{"formula": "tetragonal YAuCd", "sg": "P4/mmm", "xc": "LAK", "calculated bandgap energy [eV]": 0.00}
{"formula": "trigonal SnMg7S6Se2", "sg": "P3m1", "xc": "r2SCANh", "calculated bandgap energy [eV]": 1.78}
{"formula": "reidite (zirconium(IV) silicate)", "sg": "I41/a", "case": "ε_biax = +2.4% in the (001) plane, all other strains zero", "xc": "DD-PBE0", "calculated bandgap energy [eV]": 6.35, "observed": "unstrained ZrSiO4 (phase not stated): band gap 6.5 eV (approximate)"}
{"formula": "monoclinic Pb2CdO2I2", "sg": "C2/m", "xc": "HSE", "calculated bandgap energy [eV]": 3.03}
{"formula": "BaPt2Be2", "sg": "I4/mmm", "xc": "r²SCAN", "calculated bandgap energy [eV]": 0.00}
{"formula": "CuNbS3", "sg": "Pnma", "xc": "r²SCAN", "calculated bandgap energy [eV]": 0.51}
{"formula": "rhombohedral InAl4Bi2Sb3", "sg": "R3m", "xc": "HSE06+D3", "calculated bandgap energy [eV]": 1.12}
{"formula": "SP2O6F2", "sg": "P-3", "xc": "PBEsol+D3(BJ)", "calculated bandgap energy [eV]": 3.42}
{"formula": "Y2Sc4As3Te3", "sg": "P-1", "xc": "HSE", "calculated bandgap energy [eV]": 0.00}
{"formula": "tetragonal magnesium tin nitride", "sg": "P-4m2", "xc": "DD-r2SCANH with spin-orbit coupling", "calculated bandgap energy [eV]": 2.43, "observed": "MgSnN2 (alloy, Fm-3m): band gap 2.3 eV"}
{"formula": "rhombohedral PbFe2O(BO3)2", "sg": "R32", "xc": "HSE", "calculated bandgap energy [eV]": 4.07}
{"formula": "tetragonal ScRuCo2C", "sg": "P4/mmm", "xc": "HSE", "calculated bandgap energy [eV]": 0.00}
{"formula": "C11H9N5O6", "sg": "P-1", "xc": "HSE", "calculated bandgap energy [eV]": 2.71}
{"formula": "trigonal CaAg2Se2", "sg": "P-3m1", "xc": "HSE", "calculated bandgap energy [eV]": 1.52}
{"formula": "rhombohedral CdSc4P4Se", "sg": "R3m", "xc": "HSE", "calculated bandgap energy [eV]": 2.25}
{"formula": "tetragonal FeCo3", "sg": "I4/mmm", "xc": "GGA-PBEsol", "calculated bandgap energy [eV]": 0.00}
{"formula": "cubic disodium telluride", "sg": "Fm-3m", "xc": "r2SCAN+rVV10", "calculated bandgap energy [eV]": 2.64}
{"formula": "trigonal CaPa2S6", "sg": "P-31m", "xc": "HSE", "calculated bandgap energy [eV]": 2.76}
{"formula": "RuNiCu", "sg": "Imm2", "case": "at 2.5 GPa", "xc": "rev-vdW-DF2", "calculated bandgap energy [eV]": 0.00}
{"formula": "ScInTe3", "sg": "R3c", "xc": "HSE", "calculated bandgap energy [eV]": 1.09}
{"formula": "orthorhombic ordered Sn0.75Ge0.25Se", "sg": "Pmn21", "xc": "HSE", "calculated bandgap energy [eV]": 0.48}
{"formula": "hexagonal Sc5C3N", "sg": "P63mc", "xc": "r²SCAN", "calculated bandgap energy [eV]": 0.22}
{"formula": "rhombohedral Ga8NAs4Sb3", "sg": "R3m", "case": "in the In8NAs4Sb3 lattice", "xc": "r²SCAN", "calculated bandgap energy [eV]": 0.00}
{"formula": "tetragonal AgHg2InS4", "sg": "I-42m", "xc": "HSE", "calculated bandgap energy [eV]": 0.88}
{"formula": "rhombohedral CaMgSe2", "sg": "R-3m", "xc": "r²SCAN", "calculated bandgap energy [eV]": 2.90}
{"formula": "tetragonal europium hydride bromide", "sg": "P4/nmm", "xc": "HSE", "calculated bandgap energy [eV]": 2.48}
{"formula": "Ba5Bi2O2", "sg": "C2/m", "case": "(010) surface, 8.3 Å film", "xc": "N12", "calculated bandgap energy [eV]": 0.00}
{"formula": "Ca2Ni0.5Co0.5WO6", "sg": "P21/c", "case": "random mixed crystal", "xc": "HSE", "calculated bandgap energy [eV]": 3.61}
{"formula": "rhombohedral Rb6Sr6Lu6Ag2SnTe7O42", "sg": "R-3", "xc": "HSE", "calculated bandgap energy [eV]": 3.31}
{"formula": "orthorhombic Ti4RuIr3", "sg": "Fmmm", "xc": "r²SCAN", "calculated bandgap energy [eV]": 0.00}
{"formula": "TmAgGeTe3", "sg": "P3m1", "xc": "HSE", "remark": "4f levels left out", "calculated bandgap energy [eV]": 1.09}
{"formula": "monoclinic barium iridium trioxide", "sg": "C2/m", "xc": "r²SCAN", "calculated bandgap energy [eV]": 0.00, "observed": "BaIrO3 (9R, C2/m): optical gap 0.15 eV (single crystal, approximate, gap opening below the 180 K magnetic transition)"}